Simulation summary

| compound | symmetry | system | theory | result | measured |
|---|---|---|---|---|---|
| Sc<sub>6</sub>Co<sub>5</sub>Ir | Cmmm | - | r2SCAN meta-GGA | volume 15.7 Å³ per atom | - |
| Ta<sub>2</sub>Nb<sub>6</sub>V | P-1 | - | r2SCAN meta-GGA | states at the Fermi level per eV per atom of its element (Ta 5d) 1.11; states at the Fermi level per eV per atom of its element (Nb 4d) 1.04; states at the Fermi level per eV per atom of its element (V 3d) 1.20 | - |
| TlBa<sub>2</sub>BiO<sub>6</sub> | C2/m | - | r2SCAN meta-GGA | hole mass (along b) 0.48 m_e; hole mass (along c) 0.84 m_e; hole mass (normal to the bc plane) 3.5 m_e | - |
| AgTe<sub>5</sub> | Cmcm | - | r2SCAN+rVV10 | nearest neighbours (Ag–Te) 2.90 Å; nearest neighbours (Te–Te) 3.00 Å | - |
| W<sub>2</sub>C (ditungsten carbide) | Pbcn | 600 K | r2SCAN meta-GGA | median free path (heat carriers) 22 nm; median speed (heat carriers) 1.9 km/s; median lifetime (heat carriers) 15 ps | - |
| FrAmCl<sub>3</sub> | I4/mcm | - | r2SCAN+rVV10 | other spins edge below the valence band top 4.75 eV; other spins edge above the conduction band bottom 0.24 eV | - |
| Ba<sub>2</sub>Ni<sub>3</sub> | P-3m1 | - | r2SCAN+rVV10 | magnetisation 0.037 T; spin polarisation at Fermi level -40 % | - |
| Ag<sub>3</sub>BiTe<sub>3</sub> | R-3 | - | r2SCAN+rVV10 | elastic constant (C11) 55.6 GPa; elastic constant (C12) 29.4 GPa; elastic constant (C13) 27.5 GPa; elastic constant (C33) 68.8 GPa; elastic constant (C44) 16.6 GPa; elastic constant (C14) 2.1 GPa | - |
| Co2MnGa | Pm-3m | - | PET-OMat-S (machine-learned potential) | transverse speed of sound in a polycrystal 3.115 km/s; elastic Debye temperature 456.0 K | Co2MnGa (L21 full Heusler, Fm-3m): Debye temperature = 360 K (single crystal, calorimetric, specific heat) |
| Hg<sub>5</sub>Cd<sub>12</sub>GeSe<sub>6</sub>S<sub>12</sub> | Cm | (010) face | r2SCAN+rVV10 | surface energy 0.35 J/m² | - |
| BiMgO(PO<sub>4</sub>) | P2<sub>1</sub>/c | - | r2SCAN meta-GGA | electrons per atom (filled shells, O 2p) 5.1; band centre from the valence band top (filled shells, O 2p) -2.62 eV | - |
| Ca<sub>3</sub>PdAu<sub>3</sub> | C2/m | - | r2SCAN meta-GGA | states at the Fermi level per eV per atom of its element (Ca 3d) 0.29; states at the Fermi level per eV per atom of its element (Pd 4d) 0.12; states at the Fermi level per eV per atom of its element (Au 5d) 0.036 | - |